Computed values

| crystal | symmetry | system | method | volume [Å³ per atom] | experimental value |
|---|---|---|---|---|---|
| rhombohedral copper tantalum oxide CuTaO$_3$ | R$\bar{3}$ | - | r2SCAN | 11.6 | - |
| hexagonal zirconium oxide Zr$_3$O | P6$_3$22 | (11$\bar{2}$0)-plane biaxial strain: +1.5% | PBEsol | 17.7 | unstrained Zr3O (R-3c): volume 17.83 Å³/atom (diffraction) |
| tetragonal Sc$_4$CoIn$_3$ intermetallic | P4/mmm | - | r2SCAN | 20.7 | - |
| monoclinic calcium telluride CaTe$_3$ | C2/m | - | r2SCAN+rVV10 | 34.6 | - |
| monoclinic cobalt palladium platinum germanide CoPdPt$_6$Ge$_4$ | Pm | - | PBEsol | 14.7 | - |
| tetragonal NaCdPO$_4$ | I$\bar{4}$ | - | optB88-vdW | 15.6 | NaCdPO4 (Pna21): volume 12.71 Å³/atom (diffraction) |
| monoclinic potassium praseodymium actinium sulfide K$_3$Pr$_2$AcS$_6$ | C2/m | - | r2SCAN+rVV10 | 28.9 | - |
| orthorhombic Mn$_2$FeNi intermetallic | Pmm2 | - | r2SCAN | 10.2 | - |
| cubic lanthanum yttrium telluride La$_6$YTe$_8$ | Fm$\bar{3}$m | - | r2SCAN+rVV10 | 35.4 | - |
| Cd5TeSe4 | R3m | - | r2SCAN | 30.0 | - |
| rhombohedral ZrTiSe$_2$H$_2$Br$_2$ | R3m | (0001)-plane biaxial strain: -2.25% | HSE06+D3 | 17.3 | - |
| cubic perovskite CaZrO$_3$ | - | - | rVV10 | 14.3 | volume 12.99 Å³/atom (diffraction) |
| Ga2AlB2N5 | Imm2 | at 6 GPa | rVV10 | 8.9 | - |
| tetragonal potassium gallium telluride KGaTe$_2$ | I$\bar{4}$2d | - | HSE06 | 37.0 | - |
| triclinic C$_{14}$H$_{14}$BrNO$_3$ | P$\bar{1}$ | - | r2SCAN+rVV10 | 9.6 | - |
| AgUS3 | R3c | - | r2SCAN | 23.2 | - |
| monoclinic CsNa(NO$_3$)$_2$ | C2/c | - | r2SCAN | 16.0 | - |
| orthorhombic KPt$_2$Sn intermetallic | Pmmn | - | r2SCAN | 26.5 | - |
| orthorhombic SrRh$_2$Al$_5$ intermetallic | Immm | - | r2SCAN | 18.6 | - |
| monoclinic copper germanide Cu$_5$Ge | C2/m | - | r2SCAN | 12.0 | - |
| YAt3 | C2/m | - | r2SCAN+rVV10 | 45.4 | - |
| tetragonal Eu$_2$Be$_2$GeO$_7$ | P$\bar{4}$2$_1$m | - | r2SCAN | 11.3 | - |
| orthorhombic indium gallium aluminum phosphide InGa$_2$AlP$_4$ | Amm2 | - | r2SCAN | 21.6 | - |
| rhombohedral Y$_2$PTe | R$\bar{3}$m | - | r2SCAN+rVV10 | 25.7 | - |
| monoclinic NbW$_2$S$_3$Te$_3$ | Cm | (100)-plane biaxial strain: -1.2% | r2SCAN+D3(BJ) | 22.3 | - |
| Pd3P4S2 | P21/c | - | HSE06+D3 | 16.8 | - |
| CsCl-type PdCu | - | - | PBEsol | 13.0 | volume 13.34 Å³/atom (diffraction) |
| orthorhombic FePtMn$_2$Co$_2$Ni$_2$ | Amm2 | superlattice with a 1 + 1 repeat | SevenNet-0 (machine-learned potential) | 11.6 | - |
| rhombohedral calcium aluminum germanide CaAlGe$_3$ | R$\bar{3}$m | - | r2SCAN | 22.4 | - |
| rhombohedral CaMgAsCl | R$\bar{3}$m | - | HSE06+D3 | 24.8 | - |
| hexagonal Mg$_2$NiAl intermetallic | P6$_3$/mmc | uniaxial strain ∥ [1$\bar{1}$00]: +1.5% | HSE06 | 16.7 | - |
| NbV2Ga2 | C2/m | - | r2SCAN | 14.9 | - |